Computed values

At the r2SCAN+U level, Ca3Co2Si4O14 (Cm, no. 8) shows a formation enthalpy of -2.79 eV/atom.

At the HSE06 level, Ba4Zn2AsP3 (Cm) shows a formation enthalpy of -1.06 eV/atom.

At the LDA level, HfCoNiSi3 (R3m) (remark: doubtful: it includes the strain energy of another functional's geometry) shows a formation enthalpy of -0.60 eV/atom.

At the vdW-DF3-opt2 level, Pb2MgSSe2 (Imm2, no. 44) (remark: doubtful: it includes the strain energy of another functional's geometry) shows a formation enthalpy of -0.82 eV/atom.

According to r2SCAN, ScNbZn6 (P4/mmm) has a formation enthalpy of -0.22 eV/atom.

At the r2SCAN level, Ag2Au9Sn (P4/mmm) shows a formation enthalpy of -0.03 eV/atom.

At the HSE06 level, NbB2 (Pmmn) shows a formation enthalpy of -0.28 eV/atom. When NbB2 (P6/mmm) is measured, the formation enthalpy is -198 kJ/mol (298 K, calorimetry).

According to r2SCAN+rVV10, Ag2SnTe2 (C2/c, no. 15) has a formation enthalpy of -0.06 eV/atom.

According to r2SCAN+rVV10, ZrVSe4 (C2/m, no. 12) has a formation enthalpy of -1.15 eV/atom.

According to r2SCAN+rVV10, Ag4CoS3 (P-1, no. 2) has a formation enthalpy of -0.13 eV/atom.

At the r2SCAN level, Ti5Ni3 (P4/mmm, no. 123) shows a formation enthalpy of -0.29 eV/atom.

At the r2SCAN level, Ge2Si (Pmma, no. 51) shows a formation enthalpy of 0.01 eV/atom.

According to r2SCAN, La3Ir2PdSn3 (P-62m, no. 189) has a formation enthalpy of -0.90 eV/atom.

According to r2SCAN, Mg4AgAu (C2/m, no. 12) has a formation enthalpy of -0.30 eV/atom.

According to r2SCAN, Pd5PbSi (P4/mmm, no. 123) has a formation enthalpy of -0.50 eV/atom.

According to r2SCAN+U+rVV10, Co2(TeO3)Cl2 (P21/m, no. 11) has a formation enthalpy of -1.18 eV/atom.